Simulation summary

| Compound | Symmetry | Case | Functional | Remark | Result | observed |
|---|---|---|---|---|---|---|
| ordered Ga$_{0.6}$Al$_{0.4}$P$_{0.8}$Sb$_{0.2}$ | #44 | +3% biaxial strain in the (001) plane | GFN1-xTB (tight binding) | - | atomic volume 23.5 Å^3/atom | - |
| LaMn$_2$Ir$_3$ | #191 | - | r2SCAN meta-GGA | - | net spin moment 1.16 μ_B/atom | - |
| Ho$_5$V$_2$O$_{12}$ | #12 | - | HSE06 hybrid DFT | 4f levels left out | calculated E$_{gap}$ 1.59 eV | - |
| holmium oxychloride | #129 | - | r2SCAN meta-GGA | - | highest infrared-active longitudinal optical mode frequency 587 cm⁻¹ | - |
| BaSrAuZn | #38 | - | r2SCAN meta-GGA | - | minimum gold–zinc bond distance d$_{min}$ 2.69 Å; minimum strontium–zinc bond distance d$_{min}$ 3.29 Å; minimum barium–gold bond distance d$_{min}$ 3.44 Å | - |
| Ca4NF5 | Immm | - | r2SCAN meta-GGA | - | DOS effective mass m$_d$* of the conduction band 0.56 m0; effective density of states for electrons at T = 300 K 1e+19 cm⁻³; energy of the next conduction band above the lowest one 0.76 eV; hole effective mass m$_h$* 3.2 m0; hole DOS effective mass 6.3 m0; effective density of states in the valence band at 300 K 4e+20 cm⁻³ | - |
| magnesium gallium selenide | #111 | - | MS2 | - | average electron effective mass 0.18 m0 | - |
| Ta$_2$Pd$_8$Al | #71 | - | r2SCAN meta-GGA | - | absolute value of the nuclear quadrupole coupling constant of aluminum 6.31 MHz; maximum aluminum nuclear quadrupole resonance (NQR) frequency 1.70 MHz | - |
| W2MoS4Te2 | Cm | +2% uniaxial strain along [010] | HSE12s | - | calculated smallest direct gap 1.719 eV | - |
| chalcopyrite cadmium tin arsenide | #122 | +0.8% biaxial strain in the (110) plane | DFT (PBEsol) | - | E$_{strain}$ 1.114 meV atom⁻¹; mean in-plane normal stress in the tension-positive convention 0.790 GPa | - |
| CsCl-type GdRh | - | - | vdW-DF3-opt2 | - | atomic volume 20.2 Å^3/atom | volume 20.27 Å³/atom (diffraction) |
| Zr$_5$BBi$_3$ | #193 | - | r2SCAN meta-GGA | - | imaginary dielectric function ε$_2$ (interband only) at 0.5 eV 75; imaginary dielectric function ε$_2$ (interband only) at 0.75 eV 51; imaginary dielectric function ε$_2$ (interband only) at 1 eV 34; imaginary dielectric function ε$_2$ (interband only) at 1.25 eV 23; imaginary dielectric function ε$_2$ (interband only) at 1.5 eV 26; imaginary dielectric function ε$_2$ (interband only) at 2 eV 22 | - |
| Hf$_3$V$_2$Ge$_3$ | #193 | - | r2SCAN meta-GGA | - | crystallographic density D$_x$ 10.53 g/cm3; energy above the convex hull of competing phases 4 meV atom⁻¹; E$_{coh}$ 5.73 eV per atom; DOS at E$_F$ 0.39 per eV per atom | - |
| LaSeF | P63/mmc | Cl on Se's site | r2SCAN with HSE06 band edges | further charges may be stable | (+/0) level relative to the valence band maximum 2.61 eV; (+/0) level's depth below the conduction band minimum 0.02 eV | - |
| BaGdAgSe2S | Cmcm | - | r2SCAN+rVV10 | - | electric field gradient V$_{zz}$ at Ag -1.26 ×10²¹ V/m²; Ag-site field-gradient asymmetry parameter 0.43; electric field gradient V$_{zz}$ at Ba -0.52 ×10²¹ V/m²; Ba-site field-gradient asymmetry parameter 0.49; absolute value of the nuclear quadrupole coupling constant of barium 2.98 MHz; maximum barium nuclear quadrupole resonance (NQR) frequency 1.55 MHz | - |
| NaYIn$_4$S$_8$ | #160 | - | r2SCAN shifted to the HSE06 gap | - | refractive index n (λ → ∞) 2.46; optical dielectric constant 6.03; real refractive index (589 nm) 2.68; Δn (long-wavelength limit) 0.024; optical birefringence at 589 nm 0.024; direct absorption onset at α = 1 μm⁻¹ 1.84 eV | - |
| K$_3$Hg$_2$Cl$_2$F$_5$ | #139 | - | HSE06 hybrid DFT | - | calculated E$_{gap}$ 3.02 eV | - |
| LiSrSnN | #107 | - | r2SCAN meta-GGA | - | worst-axis resistivity scaling figure of merit ρ$_0$ × λ 157 ×10⁻¹⁶ Ω m² | - |
| Ti3NbFe | C2/m | - | r2SCAN meta-GGA | - | net spin moment 0.04 μ_B/atom | - |
| AlRuAs | #129 | - | HSEsol | without LO-TO splitting | maximum zone-center phonon frequency (no LO-TO splitting) 416 cm⁻¹ | - |
| B$_4$PoO$_8$ | #15 | - | r2SCAN meta-GGA | - | electron effective mass along [001] 1.2 m0; effective electron mass in the b direction 6.0 m0; m$_e$* (⊥ bc) 19 m0 | - |
| Hf$_2$ON$_2$ | #139 | Nb$_\text{Hf}$ center | r2SCAN with HSE06 band edges | further charges may be stable | zero-phonon line for hole capture in charge state 0 2.29 eV; lattice reorganization energy λ (h⁺ capture, initial q = 0) 0.56 eV; average vibrational quantum for hole capture by a center of charge 0 83 meV; lower limit of the Huang-Rhys parameter for hole capture at q = 0 6.7; emission peak energy for radiative hole capture in charge state 0 1.73 eV | - |
| InSb$_3$S$_6$ | #36 | neutral Sb$_\text{In}$ center, 40-atom cell | DD-r2SCANH+SOC | - | calculated widest DOS gap near the Fermi level E$_F$ 1.475 eV; calculated highest occupied to lowest unoccupied eigenvalue gap 1.475 eV | - |
| RhSbO$_4$ | #109 | CB electrons | r2SCAN with spin–orbit coupling | The undoped crystal's own electrons and holes change the coefficient by 10 μV/K or more up to 10¹⁹ per cm³ at 900 K, and the second set's often at heavier doping and lower temperature too. Those values hang on the gap, and on giving electrons and holes the same relaxation time. r2SCAN usually makes a gap too narrow. HSE06 gives these bands a gap of 1.98 eV | max. power factor/τ (T = 300 K) 6.8 ×10¹⁰ W/(m K² s); max. power factor/τ (T = 600 K) 24 ×10¹⁰ W/(m K² s); max. power factor/τ (T = 900 K) 40 ×10¹⁰ W/(m K² s) | - |